DFT results

At the r²SCAN level, amorphous Zr50Mo38N12 (remark: a learned potential made the glass) shows a density (d) of 7.627 g/cm3, an average coordination number of 11.757, an average bond length d_avg of 2.977 Å and a formation energy of -0.215 eV per atom. At the spin-polarised G0W0 from r2SCAN (with r2SCAN+U's spin-orbit coupling added) level, CuF2 (space group Pnnm) (start: r²SCAN) shows a spin–orbit-corrected G₀W₀(r²SCAN) bandgap of 2.76 eV, a splitting between majority- and minority-spin CBMs in r²SCAN-based G0W0 with spin-orbit interaction of 2.34 eV and an E(lowest empty d) − E_CBM (G₀W₀/r²SCAN + SOC) of 0.00 eV. At the r²SCAN level, ErCrB4 (space group Pbam) shows a B–B nearest-neighbor distance of 1.72 Å, a minimum chromium–boron bond distance d_min of 2.26 Å and a minimum erbium–boron bond distance d_min of 2.60 Å. According to PET-MAD-S 1.6 (machine-learned potential), tetragonal intermetallic Ti3WAl2 (space group P4/mmm, tetragonal) has a C44 of 84.09 GPa, a Poisson's ratio (Voigt–Reuss–Hill average) of 0.299, a longitudinal wave velocity of the polycrystalline aggregate of 5.526 km s⁻¹, an aggregate shear-wave velocity V_S of 2.961 km s⁻¹ and a Debye temperature from elastic constants of 390.0 K. According to GGA-PBEsol, Si2Te3S (space group C2) has a hole effective mass (harmonic mean over directions) of 0.644 mₑ, a Voigt–Reuss–Hill shear modulus of 11.72 GPa, a Hill Young's modulus E_H of 28.89 GPa, an ω_max(Γ) of the simulation cell of 471.2 cm^-1, a formation energy referenced to the I-42d phases of SiS2 and SiTe2 of 21.20 meV atom⁻¹ and a Poisson's ratio (Voigt–Reuss–Hill average) of 0.232. Experiment gives SbO2 (Pna21) a band gap of 3.26 eV (powder, UV-vis absorption at room temperature). At the r²SCAN level, SbO2 (space group Pna21) shows a theoretical energy band gap of 2.62 eV. At the LAK level, tetragonal intermetallic MgAu2Al (space group P4/mmm, tetragonal) shows a density of states N(E) averaged over approximately E_F ± 0.2 eV of 0.241 states/eV per atom and an average v_F of 13.11 10⁵ m/s. According to HSE, a Cd-on-Ba antisite in trigonal barium cadmium tantalum oxide Ba3CdTa2O9 (space group P-3m1, trigonal) (site at 0 0 0, multiplicity 1, Wyckoff letter a) has a (2+/0) thermodynamic transition level above the valence band edge of 0.95 eV, a (2+/0) thermodynamic transition level below the conduction band edge of 4.14 eV, a (0/-) thermodynamic transition level above the valence band edge of 3.96 eV, a (0/-) thermodynamic transition level below the conduction band edge of 1.14 eV, a (-/2-) thermodynamic transition level above the valence band edge of 4.00 eV and a (-/2-) thermodynamic transition level below the conduction band edge of 1.09 eV. At the r²SCAN level, monoclinic lithium gallium tungsten oxide LiGaW2O8 (space group P2/c, monoclinic) shows a second-order elastic constant C11 of 164 GPa, a second-order elastic constant C12 of 61.5 GPa, a second-order elastic constant C13 of 62.1 GPa, a second-order elastic constant C22 of 196 GPa, a second-order elastic constant C23 of 80.3 GPa and a second-order elastic constant C33 of 262 GPa. At the r2SCAN+rVV10 level, RbAg2NbBr8 (space group P-1) shows a cell volume per atom of 31.5 Å³ per atom. According to r2SCAN+U, trigonal NiRhAsO6 (space group P-31c, trigonal) has an average Bader charge of Ni of 1.45 e, an average Bader charge of Rh of 1.78 e, an average Bader charge of As of 2.85 e and an average Bader charge of O of -1.01 e. At the PET-OMat-S (machine-learned potential) level, Cd5Hg2S6Se (space group Imm2) shows a minimum optical phonon frequency ω_min at the Γ point (imaginary modes negative) of 23.24 cm^-1.